Calculated properties

At the HSE06 level, Zn5Al2S8 (I-4m2) shows a calculated band gap of 3.5 eV. According to r2SCAN+U, the potassium manganese indium fluoride KMnInF$_6$ (P-31c) has a NN In–F separation of 2.09 Å, a NN Mn–F separation of 2.13 Å and a NN K–F separation of 2.68 Å. At the PBEsol+DMFT at 600 K with a fixed double counting, paramagnetic level, the titanium gallium antimonide Ti$_6$GaSb (Pm-3) shows a DMFT gap in the paramagnetic phase of 0.0 eV, a DMFT mass enhancement of 1.33, a γ$_{DMFT}$ per f.u. of 36.3 mJ/(mol K²), a maximum root-mean-square z component of the instantaneous local moment in DMFT of 1.69 μB and a maximum persistent local magnetic moment along one axis in the paramagnetic state (DMFT) of 0.31 μB. At the r2SCAN+rVV10 level, CdS$_2$O$_6$F$_2$ (P-3) shows a m* of holes parallel to the (001) plane of 2.6 m_e. According to r2SCAN+rVV10, the rubidium cadmium bromide Rb$_4$CdBr$_6$ (R-3c) has a calculated band gap of 3.9 eV. At the r2SCAN level, Am$_2$PN$_4$ (Pnma) shows a ρλ along the worst axis of 79.6 ×10⁻¹⁶ Ω m² and a spin polarisation of the current of 100 %. At the r2SCAN with HSE06 band edges level, interstitial H in SrZr6O2F22 (P63mc) (remark: The perfect crystal gains by a distortion that a defect or a carrier set off in another calculation, so it is probably unstable at 0 K, and these numbers are for the undistorted form) shows a (-/+) defect level above the top of the valence band of 5.31 eV and a (-/+) defect level below the bottom of the conduction band of 1.46 eV. According to HSE06 + SOC, BiI3 (P-31m) has a S$_{undoped}$(900 K) of -566 μV K⁻¹. At the r2SCAN+rVV10 level, the thallium copper gold selenide Tl$_2$CuAuSe$_4$ (I-4) shows a free-carrier plasma frequency of 0.35 eV, an rms electron group velocity at E$_F$ of 2.01 ×10⁵ m/s, a resistivity–mean free path product (ρλ) of 853 ×10⁻¹⁶ Ω m², a smallest principal plasma frequency of 0.33 eV, a maximum Drude plasma frequency of 0.36 eV and a resistivity scaling figure of merit ρλ for the best axis of 825 ×10⁻¹⁶ Ω m². According to DD-RSH-CAM, a F substitutional on O in alpha-cristobalite GeO$_2$ has a (-/+) defect level above the top of the valence band of 5.90 eV and a (-/+) defect level below the bottom of the conduction band of 2.29 eV. At the r2SCAN level, the titanium carbide Ti$_4$C$_3$ (R-3m) shows a NN Ti–C separation of 2.07 Å. According to HSE06, the manganese zinc gallium silicide Mn$_4$Zn$_3$GaSi$_4$ (Amm2) (on the lattice of Mn4Zn3GaGe4) has a density of states within about 0.4 eV of the Fermi energy of 0.239 states/eV per atom, a DOS spin polarization near E$_F$ of 8.67 % and a maximum local spin moment of 4.112 μB. At the r2SCAN+U level, CeScO3 (Pnma) shows an E$_{hull}$ of 0.0 meV/atom and a crystallographic density D$_x$ of 5.89 g/cm3. According to r2SCAN+rVV10, Cs$_2$WO(O$_2$)F$_4$ (Cmc2$_1$) has a B$_0$ of 16 GPa. At the r2SCAN+rVV10 level, the plutonium tin iodide PuSn$_2$I$_6$ (C2/m) shows a calculated band gap of 0.0 eV. According to r2SCAN, the (010) surface of neodymium copper germanide NdCuGe$_2$ (Cmcm) (outermost layer Nd, subsurface Ge) has a WF of 2.4 eV. At the r2SCAN level, the Eu-Pt-Cd compound EuPtCd (Pnma) shows a mean Bader effective charge Q$_B$ of Eu of 1.34 e, a mean Bader effective charge Q$_B$ of Pt of -1.42 e and a mean Bader effective charge Q$_B$ of Cd of 0.09 e. At the r2SCAN level, Li$_3$MgZrNb$_3$W$_4$O$_{24}$ (R3) shows a minimum principal piezoelectric strain coefficient for a field along the polar axis of 0.3 pC/N, a max. thickness-shear k² of 62.6 %, a max. clamped-film piezoelectric constant e31,f of 6.00 C m⁻² and a maximum piezoelectric energy-harvesting FOM (e$_{31}$,f)²/(ε_0ε_r) of 69.2 GPa. According to r2SCANh, Ba$_{16}$TaP$_7$O$_{24}$N$_8$ (Cm) has a calculated band gap of 4.7 eV. Experimentally, ScAl2 (Fd-3m) has a = 7.58 Å (powder XRD). According to LDA, cubic Laves phase ScAl$_2$ has a lattice constant a of 7.452 Å. According to r2SCAN, the Ba-Mg compound BaMg$_6$ (Pnma) has a mean Bader effective charge Q$_B$ of Ba of 1.00 e and a mean Bader effective charge Q$_B$ of Mg of -0.12 e. According to r2SCAN, the Mg-In-Ga compound Mg$_6$In$_5$Ga (C2/m) has an occupation n_4p per Ga atom of 2.6 and a centroid of the occupied Ga 4p PDOS (E$_F$ = 0) of -2.73 eV. At the r2SCAN level, a Ga substitutional on Al in Ag-Al compound Ag$_7$Al (Fm-3m) (1 in 4) shows a substitution energy E$_{sub}$ of 0.2 eV. According to r2SCAN+rVV10, the 155Gd Mössbauer spectrum of cesium sodium gadolinium iodide Cs$_2$NaGdI$_6$ (Fm-3m) has a Gd Mössbauer isomer shift with respect to a source in SmPd$_3$ of 0.53 mm/s and a Gd quadrupole coupling constant of 0.00 mm/s. At the r2SCAN level, ordered Ba$_{0.5}$Sr$_{0.5}$In (Fm-3m) shows a Ba 5d PDOS at E$_F$ (states/eV/Ba atom) of 0.35, a Sr 4d PDOS at E$_F$ (states/eV/Sr atom) of 0.45, an In 5s PDOS at E$_F$ (states/eV/In atom) of 0.044 and an In 5p PDOS at E$_F$ (states/eV/In atom) of 0.64. According to r2SCAN, NaSbP$_2$S$_6$ (P2$_1$) has a powder d$_{eff}$ of 18.7 pm/V, a largest second-harmonic generation d coefficient for all-parallel polarisations of 39.4 pm/V and a Miller coefficient of 0.213 pm/V. According to r2SCAN + SOC, C8H6AgF6N4P (Fdd2) has a bandgap (r2SCAN, SOC included) of 2.55 eV. According to Boltzmann equation in r2SCAN+rVV10, 1T-ZrSe$_2$ (P-3m1) has a relative coherence contribution to the lattice thermal conductivity at 300 K (BTE, r2SCAN) of 1.00 %, a ratio of largest to smallest principal lattice thermal conductivity at 300 K from the phonon Boltzmann equation at the r²SCAN level of 4.95, a smallest principal value of the lattice thermal conductivity tensor at 300 K from r²SCAN with van der Waals interactions of 2.22 W/(m·K), a mean fractional phonon linewidth ⟨Γ/ω⟩ at T = 300 K from vdW-corrected r²SCAN of 1.8 % and a directionally averaged lattice thermal conductivity κ$_L$ at 300 K from the r2SCAN phonon BTE of 8.08 W/(m·K). According to SOGGA, Ba$_6$Re$_2$N$_6$O (R-3) (+0.8% biaxial strain in the (0001) plane) has a density of states within about 0.4 eV of the Fermi energy of 0.550 states/eV per atom and a maximum local spin moment of 0.000 μB. According to r2SCAN+U, the random-alloy phase of Y$_{0.125}$Ca$_{0.875}$TiO$_3$ (Pnma) has an avg. NN spacing (Y–O) of 2.43 Å and an avg. NN spacing (Ca–O) of 2.50 Å. At the r2SCAN level, C on Si's site next to S on O's site in alpha-quartz SiO2 (P3221) (remark: C_Si–S_O can rearrange into a lower defect) shows a binding energy E$_b$ ((C$_{\mathrm{Si}}$-S$_{\mathrm{O}}$)$^{+}$ from C$_{\mathrm{Si}}^{0}$ + S$_{\mathrm{O}}^{+}$, energy released on pairing) of 1.42 eV and a binding energy E$_b$ ((C$_{\mathrm{Si}}$-S$_{\mathrm{O}}$)$^{0}$ from C$_{\mathrm{Si}}^{0}$ + S$_{\mathrm{O}}^{0}$, energy released on pairing) of 0.97 eV. At the r2SCAN+rVV10 with HSE06 band edges level, Fm-3m SrO(100) on Fm-3m LaN(100) shows a hole barrier from SrO into LaN of -2.49 eV and an electron barrier from LaN into SrO of 1.64 eV.